Calculated properties

Ca2Pd4InSn3 (space group P-4m2) was studied in r²SCAN, where its distance to the convex hull equals 21 meV/atom, its cohesive energy equals 3.98 eV/atom, its D(E_F) equals 0.50 per eV per atom, its γ_band equals 11.8 mJ/(mol K²), its density equals 7.30 g cm⁻³ and its formation energy per atom including spin-orbit coupling equals -0.697 eV/atom.
Within r²SCAN, SrY3Rh8 (space group R3m, rhombohedral) is found to have a distance to the convex hull of 2 meV/atom, a cohesive energy of 5.45 eV/atom, a D(E_F) of 0.54 per eV per atom, a γ_band of 15.4 mJ/(mol K²) and a density of 9.12 g cm⁻³.
ScIn(AsO4)2 (space group I-4m2) was studied in r²SCAN, where its constant-volume heat capacity at 50 K equals 29 J/(mol K), its constant-volume heat capacity at 100 K equals 91 J/(mol K), its constant-volume heat capacity at 200 K equals 174 J/(mol K), its constant-volume heat capacity at 298 K equals 217 J/(mol K), its constant-volume heat capacity at 600 K equals 270 J/(mol K) and its constant-volume heat capacity at 1000 K equals 288 J/(mol K).
A15 Ta3Sn was studied in r²SCAN, where its vibrational contribution to the entropy at 50 K equals 20.8 J/(mol K), its vibrational contribution to the entropy at 100 K equals 62.0 J/(mol K), its vibrational contribution to the entropy at 200 K equals 120.8 J/(mol K), its vibrational contribution to the entropy at 298 K equals 158.8 J/(mol K), its vibrational contribution to the entropy at 600 K equals 227.2 J/(mol K) and its vibrational contribution to the entropy at 1000 K equals 278.0 J/(mol K).
CaNbF6 (space group P-1, triclinic) was studied in r²SCAN, where its constant-volume heat capacity at 50 K equals 51.2 J/(mol K), its constant-volume heat capacity at 100 K equals 102.4 J/(mol K), its constant-volume heat capacity at 200 K equals 152.8 J/(mol K), its constant-volume heat capacity at 298 K equals 172.8 J/(mol K), its constant-volume heat capacity at 600 K equals 192.0 J/(mol K) and its constant-volume heat capacity at 1000 K equals 196.8 J/(mol K).
Within PBEsol+DMFT, ZrCo2Al (space group Pm-3m, cubic) is found to have an electronic specific-heat coefficient γ of 13.428 mJ/(mol K²).
Within r2SCAN+rVV10, Sr2SnTeSe5 (space group Cmc21, orthorhombic) is found to have a distance to the convex hull of 119 meV/atom, a cohesive energy of 3.72 eV/atom, a D(E_F) of 0.11 per eV per atom, a γ_band of 2.43 mJ/(mol K²), a density of 5.19 g cm⁻³ and a formation energy per atom including spin-orbit coupling of -1.119 eV/atom.
Cu2CrSe4 (space group I-42m, tetragonal) was studied in r2SCAN+rVV10, where its vibrational contribution to the entropy at 50 K equals 34.3 J/(mol K), its vibrational contribution to the entropy at 100 K equals 88.9 J/(mol K), its vibrational contribution to the entropy at 200 K equals 178.5 J/(mol K), its vibrational contribution to the entropy at 298 K equals 240.1 J/(mol K), its vibrational contribution to the entropy at 600 K equals 357.7 J/(mol K) and its vibrational contribution to the entropy at 1000 K equals 445.2 J/(mol K).
ZrTa3C4 (space group I4/mmm, tetragonal) was studied in r2SCAN+DMFT at 600 K with a fixed double counting, where its spectral weight on magnetic ions normalised to the total at the poorer edge of the DMFT energy gap, assigned 0 if there is no gap or a broad band sets it equals 0.00 % and its electronic heat capacity coefficient by DMFT equals 5.6 mJ/(mol K²).
PbNiF6 (space group R-3) was studied in r2SCAN+U, where its vibrational contribution to the entropy at 50 K equals 19.2 J/(mol K), its vibrational contribution to the entropy at 100 K equals 62.4 J/(mol K), its vibrational contribution to the entropy at 200 K equals 144.0 J/(mol K), its vibrational contribution to the entropy at 298 K equals 207.2 J/(mol K), its vibrational contribution to the entropy at 600 K equals 335.2 J/(mol K) and its vibrational contribution to the entropy at 1000 K equals 434.4 J/(mol K).
Within r²SCAN, MoFe2Pt3 (space group P4/mmm, tetragonal) is found to have a distance to the convex hull of 12 meV/atom, a cohesive energy of 5.66 eV/atom, a D(E_F) of 0.53 per eV per atom, a γ_band of 7.50 mJ/(mol K²), a density of 15.34 g cm⁻³ and a formation energy per atom including spin-orbit coupling of -0.321 eV/atom.
ScZrRhZn (space group P4mm, tetragonal) was studied in r²SCAN, where its distance to the convex hull equals 60 meV/atom, its cohesive energy equals 4.80 eV/atom, its D(E_F) equals 0.64 per eV per atom, its γ_band equals 6.00 mJ/(mol K²) and its density equals 7.12 g cm⁻³.
Within r²SCAN, Y5Mg (space group Cm, monoclinic) is found to have a distance to the convex hull of 46 meV/atom, a cohesive energy of 3.71 eV/atom, a D(E_F) of 1.01 per eV per atom, a γ_band of 14.28 mJ/(mol K²) and a density of 4.09 g cm⁻³.
Within r2SCAN+rVV10, GeS (space group P21/m, monoclinic) is found to have a vibrational contribution to the entropy at 50 K of 7.6 J/(mol K), a vibrational contribution to the entropy at 100 K of 22.4 J/(mol K), a vibrational contribution to the entropy at 200 K of 47.6 J/(mol K), a vibrational contribution to the entropy at 298 K of 65.4 J/(mol K), a vibrational contribution to the entropy at 600 K of 98.8 J/(mol K) and a vibrational contribution to the entropy at 1000 K of 124.0 J/(mol K). Experiment gives GeS (Pnma) a standard entropy of 71 J/(mol K) (298.15 K).
Within r2SCAN, harmonic, at constant volume, BaZnOSe (space group Cmcm) is found to have a lattice specific heat at 298 K in the harmonic approximation (r2SCAN) of 92.0 J/(mol K).
HfO2 (space group Pbca, orthorhombic) was studied in first-order quasi-harmonic phonons in HSE06 (with r2SCAN's k-mesh correction), where its α_L (directional avg., 300 K, HSE06) equals 5.4 ×10⁻⁶ K⁻¹, its mean linear thermal expansion coefficient from 300 to 1000 K calculated with HSE06 equals 6.5 ×10⁻⁶ K⁻¹, its HSE06 Grüneisen parameter γ at 300 K equals 1.36, its isochoric temperature derivative of pressure at 300 K from the HSE06 hybrid functional equals 3.66 MPa/K, its Reuss bulk modulus B_R at 300 K (HSE06) equals 225.1 GPa and its heat capacity at constant pressure at 300 K by HSE06 equals 57.0 J/(mol K). In experiments on it, the bulk modulus is 220 GPa (at room temperature, by x-ray diffraction under pressure). In experiments on HfO2 (phase not stated), the linear thermal expansion coefficient is 6.5 10⁻⁶/K and the heat capacity is 60.3 J/(mol K) (298 K).
Within r2SCAN with the coupling to phonons, ScC (space group Pmmn, orthorhombic) is found to have a Sommerfeld constant γ from r2SCAN of 2.75 mJ/(mol K²). As measured, ScC (Fm-3m) has a Sommerfeld coefficient of 6 mJ/(mol K²) (low-temperature specific heat).
Within r2SCAN, harmonic, at constant volume, YZrPd6 (space group Fm-3m) is found to have a lattice specific heat at 298 K in the harmonic approximation (r2SCAN) of 192.0 J/(mol K).
Within r2SCAN+rVV10, BaIn2As2 (space group P2/m, monoclinic) is found to have a constant-volume heat capacity at 50 K of 56.0 J/(mol K), a constant-volume heat capacity at 100 K of 95.5 J/(mol K), a constant-volume heat capacity at 200 K of 116.0 J/(mol K), a constant-volume heat capacity at 298 K of 120.5 J/(mol K), a constant-volume heat capacity at 600 K of 123.5 J/(mol K) and a constant-volume heat capacity at 1000 K of 124.5 J/(mol K).
Within PBEsol+DMFT, NiAgCu3 (space group R3m) is found to have an electronic specific-heat coefficient γ of 9.725 mJ/(mol K²).
Within r²SCAN, TiFeZn4 (space group F-43m, cubic) is found to have a distance to the convex hull of 77 meV/atom, a cohesive energy of 2.62 eV/atom, a D(E_F) of 0.38 per eV per atom, a γ_band of 5.34 mJ/(mol K²) and a density of 7.24 g cm⁻³.
Within PBEsol+DMFT, NiCu (space group Pm-3m) (on the lattice of IrCu) is found to have an electronic specific-heat coefficient γ of 26.70 mJ/(mol K²).
ScNb5C6 (space group C2/m, monoclinic) was studied in r²SCAN, where its distance to the convex hull equals 0.0 meV/atom, its cohesive energy equals 7.54 eV/atom, its D(E_F) equals 0.29 per eV per atom, its γ_band equals 8.2 mJ/(mol K²) and its density equals 7.08 g cm⁻³.
Co2Te3 (space group R-3c, rhombohedral) was studied in r²SCAN, where its distance to the convex hull equals 73 meV/atom, its cohesive energy equals 3.33 eV/atom, its D(E_F) equals 0.29 per eV per atom, its γ_band equals 3.45 mJ/(mol K²), its density equals 7.93 g cm⁻³ and its formation energy per atom including spin-orbit coupling equals -0.072 eV/atom.
Ba3ZnGa3 (space group C2/m, monoclinic) was studied in r²SCAN, where its distance to the convex hull equals 53 meV/atom, its cohesive energy equals 2.70 eV/atom, its D(E_F) equals 0.44 per eV per atom, its γ_band equals 7.28 mJ/(mol K²) and its density equals 5.13 g cm⁻³.
Ag2NiNpO6 (space group R-3, rhombohedral) was studied in r2SCAN+U, where its distance to the convex hull equals 98 meV/atom, its D(E_F) equals 0.45 per eV per atom, its γ_band equals 10.5 mJ/(mol K²), its density equals 8.32 g cm⁻³ and its formation energy per atom including spin-orbit coupling equals -1.533 eV/atom.
Within r²SCAN, Zr3AuZn8 (space group R3m, rhombohedral) is found to have a distance to the convex hull of 53 meV/atom, a cohesive energy of 3.00 eV/atom, a D(E_F) of 0.51 per eV per atom, a γ_band of 14.3 mJ/(mol K²), a density of 8.56 g cm⁻³ and a formation energy per atom including spin-orbit coupling of -0.310 eV/atom.
Within PET-OMAD-S (machine-learned potential), Ga4As3P (space group Cm, monoclinic) is found to have a directionally averaged linear coefficient of thermal expansion (CTE) at 300 K of 5.647 ×10⁻⁶ K⁻¹, an average Grüneisen parameter at 300 K of 0.654, an isobaric heat capacity at 300 K of 184.80 J/(mol K) and an entropy at 298.15 K of 258.88 J/(mol K).
Within r²SCAN, spinel Lu2MnS4 is found to have a vibrational contribution to the entropy at 50 K of 25.2 J/(mol K), a vibrational contribution to the entropy at 100 K of 73.5 J/(mol K), a vibrational contribution to the entropy at 200 K of 160.3 J/(mol K), a vibrational contribution to the entropy at 298 K of 222.6 J/(mol K), a vibrational contribution to the entropy at 600 K of 338.8 J/(mol K) and a vibrational contribution to the entropy at 1000 K of 427.0 J/(mol K).
Within r²SCAN, Ca2ZnSi3 (space group Imm2, orthorhombic) is found to have a distance to the convex hull of 39 meV/atom, a cohesive energy of 3.73 eV/atom, a D(E_F) of 0.34 per eV per atom, a γ_band of 4.80 mJ/(mol K²) and a density of 3.11 g cm⁻³.
Sr4Ag (space group I4/m, tetragonal) was studied in r²SCAN, where its distance to the convex hull equals 47 meV/atom, its cohesive energy equals 2.08 eV/atom, its D(E_F) equals 0.93 per eV per atom, its γ_band equals 10.95 mJ/(mol K²) and its density equals 3.38 g cm⁻³.
Ca2Rh4Ga3Ge (space group P-4m2, tetragonal) was studied in r²SCAN, where its distance to the convex hull equals 51 meV/atom, its cohesive energy equals 4.59 eV/atom, its D(E_F) equals 0.38 per eV per atom, its γ_band equals 8.9 mJ/(mol K²) and its density equals 7.11 g cm⁻³.